- cubic perovskite cesium cadmium chloride: r2SCAN+rVV10 and r2SCAN Fröhlich coupling constant α for electrons 2.66, Eb (electron polaron) 62 meV, electron-polaron mass m_pol 0.47 m_e, Fröhlich α (holes) 5.29, mean longitudinal optical phonon energy 22 meV
- Ga2AgSi2As5 (space group C2): r2SCAN meta-GGA shear modulus of elasticity 41 GPa, Young's modulus (Y) 105 GPa
- OsCeSi3 (space group I4mm): r2SCAN meta-GGA plasma energy ħω_p 2.30 eV, rms electron group velocity at EF 2.47 ×10⁵ m/s, ρ0λ product 26.8 ×10⁻¹⁶ Ω m², lowest free-carrier plasma energy 2.29 eV, maximum plasma frequency 2.30 eV, ρλ product along the best axis 24.4 ×10⁻¹⁶ Ω m²
- MoV (space group Pm-3m): DFT (PBEsol) shear modulus of elasticity 75 GPa, Young's modulus (Y) 204 GPa
- Pt2V5Ta (space group P-4m2): r2SCAN meta-GGA (remark: With all its spins parallel, the crystal lies 38 meV per spin above this order in r2SCAN, which is far less than in the model. So its spins don't follow the model, and none of these values can be relied on) ΘCW -532 K
- TaNF2 (space group P2_1): r2SCAN+rVV10 density ρ 7.88 g cm⁻³, energy above the lowest-energy combination of other phases -5 meV per atom, cohesive energy (E_coh) 6.35 eV per atom
- Cu3Rh2 (space group R-3m): DFT (PBEsol) lowest zone-centre optic mode frequency (negative when imaginary) 72.60 cm^-1
- Ta4LiB5 (space group Cmcm), (100)-oriented surface: r2SCAN meta-GGA surface energy 2.24 J/m^2
- niobium(III) oxide (Nb2O3) (space group R-3), electrons in the conduction band: r2SCAN+SOC (remark: The undoped crystal's own electrons and holes change the coefficient by 10 μV/K or more up to 10¹⁹ per cm³ at 300 K, up to 10²¹ at 600 K and up to 10²¹ at 900 K, and the second set's often at heavier doping and lower temperature too. Those values, of which some even have their sign reversed, hang on the gap, and on giving electrons and holes the same relaxation time. r2SCAN usually makes a gap too narrow. HSE06 gives these bands a gap of 0.49 eV; The electrons are so heavy that they may hop rather than move in bands, which the calculation assumes) S at carrier concentration 1e+18 cm⁻³ and T = 600 K 179 μV K⁻¹, S at carrier concentration 1e+19 cm⁻³ and T = 600 K 171 μV K⁻¹, S at carrier concentration 1e+20 cm⁻³ and T = 600 K 11 μV K⁻¹, S at carrier concentration 1e+21 cm⁻³ and T = 600 K -216 μV K⁻¹
- Al3CrHf2 (space group P6_3/mmc): r2SCAN meta-GGA Hf local moment -0.31 μB, Cr local moment 3.01 μB
- CdNaPTe4 (space group I-4): DSH calculated Eg (direct) 2.261 eV
- PbTaSe2 (space group P-6m2): revPBE V/N 25.5 Å³/atom [experimental value: volume 23.96 Å³/atom (diffraction)]
- Ru6SiSb (space group P4/mmm): MACE-MPA-0 (machine-learned potential) arithmetic mean of the Voigt and Reuss shear moduli 58.83 GPa, Hill Young's modulus EH 163.1 GPa, elastic stiffness c11 297.4 GPa, elastic stiffness c12 204.9 GPa, elastic stiffness c13 221.5 GPa, elastic stiffness c33 264.4 GPa
- melt-quenched amorphous hafnium aluminum niobium lead oxide (Al/(Hf+Al+Nb+Pb) = 0.31, Nb/(Hf+Al+Nb+Pb) = 0.18, Pb/(Hf+Al+Nb+Pb) = 0.1): r2SCAN meta-GGA (remark: a learned potential made the glass) static k value 17.053
- CuBi2F12 (space group P-1): r2SCAN+U+rVV10 number of 2p electrons per fluorine atom in filled states 5.5, fluorine 2p band centre (filled states only, valence band top at zero) -2.25 eV
- PtCu2Ni3 (space group C2/m): DFT (PBEsol) mixing energy relative to NiPt and NiCu in the R-3m structure -6.457 meV per atom, Hill-averaged Poisson ratio 0.336, polycrystalline longitudinal elastic wave velocity vl 5.189 km/s, S-wave velocity of the polycrystalline material 2.580 km/s, Debye temperature from elastic constants 381.2 K
- PaInAg2I8 (space group P-1): r2SCAN+rVV10 number of 5f electrons per protactinium atom in filled states 1.7, protactinium 5f band centre (filled states only, valence band top at zero) -1.86 eV, number of 5p electrons per iodine atom in filled states 5.2, iodine 5p band centre (filled states only, valence band top at zero) -2.57 eV
- PdFeAs6 (space group C2/m): r2SCAN meta-GGA principal EFG component Vzz at the Fe site -1.54 ×10²¹ V/m², electric field gradient asymmetry η at the iron nucleus 0.84
- AlNiP (space group P-6m2), on the lattice of MgNiP: WC magnetic moment per atom 0.00 Bohr magnetons per atom
- RbTmP4O12 (space group P21/c): r2SCAN meta-GGA number of 2p electrons per oxygen atom in filled states 5.0, oxygen 2p band centre (filled states only, valence band top at zero) -2.68 eV
- BaSrPt4 (space group F-43m): r2SCAN meta-GGA average Bader volume per Ba atom 21.6 Å3, average Bader volume per Sr atom 16.6 Å3, average Bader volume per Pt atom 21.3 Å3
- K2LiNaS2 (space group C2): r2SCAN meta-GGA V/N 25.7 Å³/atom
- Ti4ON4 (space group I4/m): DFT (PBEsol) formation energy per atom -1.99 eV per atom
- SnPdFeGeS4 (space group P2_1): r2SCAN+rVV10 magnetic moment per atom 0.00 Bohr magnetons per atom